First-principles data

We ran rev-vdW-DF2 on tetragonal B2AsSb (space group P-4m2, #115) ((100) in-plane biaxial strain of +2%) and found that its energy relative to the unstrained cell is 10.99 meV/atom and its mean in-plane stress, positive in tension is 5.349 GPa. When Au2TiAl (space group Fm-3m) is calculated with DFT-PBEsol, the volume is 16.2 Å³/atom. We ran r2SCAN+rVV10 on rhombohedral Ag3TeS3I (space group R3m, #160) and found that its volume is 26.1 Å³/atom. We ran DFT-PBEsol on α-aluminum and found that its density of states within about 0.2 eV of the Fermi level is 0.407 states/eV per atom, its mean Fermi velocity is 14.27 10⁵ m/s, its elastic constant C11 is 118.1 GPa, its elastic constant C12 is 65.38 GPa, its elastic constant C44 is 34.60 GPa and its Drude plasma energy (mean over directions) is 12.36 eV. When it is measured, the C11 is 108 GPa (fcc, single crystal, 298 K), the C12 is 62 GPa (fcc), the C44 is 28.4 GPa (cubic, single crystal) and the plasma energy is 15 eV. When trigonal Mn3ClF (space group P3m1, #156) is calculated with DFT-r2SCAN, the volume is 17.2 Å³/atom. When HfPtS4 (space group P2/m) is calculated with DFT-HSE06, the computed smallest direct gap is 1.875 eV. When orthorhombic lanthanum gallate (LaGaO3) (space group Cmcm, #63) is calculated with DFT-r2SCAN, the density is 7.07 g/cm³, the energy above competing phases is 184 meV/atom and the cohesive energy is 5.84 eV/atom. As measured, LaGaO3 (perovskite, Pnma) has a density of 7.208 g/cm³ (from unit-cell volume). We ran DFT-r2SCAN on rhombohedral MoW8Nb (space group R3m, #160) and found that its density is 17.17 g/cm³, its energy above competing phases is -6 meV/atom, its cohesive energy is 7.61 eV/atom and its states at Fermi level is 0.38 per eV per atom. We ran r2SCAN+rVV10 on tetragonal BiPd2Lu5 (space group I4/mcm, #140) and found that its computed band gap is 0.00 eV. When YAgSb2 (space group P4/nmm) is calculated with PBEsol with the coupling to phonons, the Sommerfeld coefficient γ is 3.87 mJ/(mol K²). When delafossite CuRhO2 (space group R-3m) is calculated with DFT-PBEsol (remark: without LO-TO splitting), the highest zone-center phonon is 691 cm-1. When rock-salt sodium fluoride (space group Fm-3m, #225) (under uniaxial strain of -3% in the [110] direction) is calculated with PBE+D3, the volume is 12.4 Å³/atom. Measurements on unstrained NaF (Fm-3m) find a volume of 12.49 Å³/atom (341 K, diffraction).